DFT results

crystal  symmetry  case  theory  remark  result  measured
tin disulfide (SnS2)  Ibam  -  LDA  without LO-TO splitting  top optical phonon 388 cm-1  SnS2 (P-3m1): highest zone-centre phonon = 339 cm⁻¹ (single crystal, room-temperature far-infrared reflectivity)
Po2Bi2S  -  sheet  PBEsol+D3  -  energy of formation -0.16 eV/atom  -